orthorhombic CsCuHfTe$_3$ (Cmcm); HSE; computed electronic band gap 0.32 eV
diamond-cubic carbon, diffusion of interstitial vanadium, q = 0, unpaired electrons: 1; RPA+ on HSE06's orbitals; E$_{mig}$ for diffusion in three dimensions 2.02 eV
MnAl2O4 (Pnma); r2SCAN+U; ΔE$_f$ -2.93 eV/atom [measured: MnAl2O4 (cubic, Fd-3m): formation enthalpy -2100.4 kJ/mol (298 K)]
tetragonal CaAg$_2$SnSe$_4$ (I$\bar{4}$2m), in the CaAg$_2$SnS$_4$ lattice; HSE; computed electronic band gap 1.85 eV
monoclinic Pb$_5$S$_2$I$_6$ (C2/m); GGA-PBE; atomic volume 39.0 Å³ per atom [measured: volume 35.26 Å³/atom (diffraction)]
rhombohedral TaNbCo$_3$Ni (R3m); LDA; ΔE$_f$ -0.27 eV/atom
Ca6Te5Se (C2/m); r2SCAN+rVV10; DOS effective mass m$_d$* of the conduction band 0.96 m_e; N$_c$ at 300 K 2.4e+19 cm^-3; energy separation to the next conduction band 0.55 eV; effective mass of holes 0.62 m_e; m$_h$* (DOS) 0.95 m_e; valence band effective density of states N$_v$ at 300 K 2.3e+19 cm^-3
tetragonal Li$_4$PaO$_5$ (I4/m); HSE; size of the largest magnetic moment inside any oxygen atomic sphere 0.20 μB
AgCdPuO5 (C2/c); r2SCAN+U; distance between the nearest plutonium and oxygen atoms 1.78 Å; distance between the nearest cadmium and oxygen atoms 2.15 Å; distance between the nearest silver and oxygen atoms 2.18 Å
stannite Cu$_2$HgSiTe$_4$ (I$\bar{4}$2m), 1 GPa; PBEsol+D3 (remark: doubtful: the gap is so narrow that the bands may be crossed or inverted); computed smallest valence-to-conduction band gap at the same k-point 0.097 eV
Ag2CdSiTe2Se2 (C2), In on Cd's site, in the growth that favours it most; r2SCAN+rVV10 with HSE06 band edges (remark: further charges may be stable); formation energy at the VBM for charge state +1 -0.30 eV; formation energy at the VBM for charge state -1 2.05 eV
tetragonal YIr$_4$Ge$_6$ (I$\bar{4}$2m); HSE; computed electronic band gap 0.00 eV
alpha-magnesium nitride, point defect S$_\text{N}$, Wyckoff site 8a, x = 0, y = 0, z = 0; r2SCAN with HSE06 band edges (remark: further charges may be stable); ε(+/0) − E$_v$ 2.72 eV; E$_c$ − ε(+/0) 0.03 eV
rhombohedral ScSiSe$_3$ (R$\bar{3}$), n-type conduction; r2SCAN+SOC; Seebeck coefficient S at T = 900 K and doping concentration 1e+18 cm⁻³ -729 μV K⁻¹; Seebeck coefficient S at T = 900 K and doping concentration 1e+19 cm⁻³ -536 μV K⁻¹; Seebeck coefficient S at T = 900 K and doping concentration 1e+20 cm⁻³ -338 μV K⁻¹; Seebeck coefficient S at T = 900 K and doping concentration 1e+21 cm⁻³ -143 μV K⁻¹
orthorhombic RbKBeH$_4$ (Cmcm); r2SCAN shifted to the HSE06 gap; RI (long-wavelength limit) 1.60; high-frequency dielectric constant 2.55; refractive index n (λ = 589 nm) 1.63; zero-frequency electronic birefringence Δn(0) 0.010; birefringence Δn at 589 nm 0.013; Abbe number 30
orthorhombic Sc$_3$Ir$_4$Si$_4$ (Immm); r²SCAN; unscreened intraband plasma energy 3.05 eV; unscreened plasma energy (minimum over polarisation directions) 2.38 eV; energy of the lowest plasmon mode 20.08 eV; solar absorptivity of the opaque material 49 %; daylight transmittance of a 10 nm film 28 %; spectral extent of optical hyperbolicity 0.00 eV